Computed values

We ran DFT-HSE06 on ferroelectric LiNbO3 in R3c (ε_biax = +0.5% in the (0001) plane) and found that its theoretical minimum vertical band gap is 5.090 eV. Measurements on unstrained LiNbO3 (R3c) find a smallest direct gap of 4.12 eV (optical absorption).

When Hg3SSe2 in Cmc21 is calculated with DFT-HSE06, the theoretical minimum vertical band gap is 0.154 eV.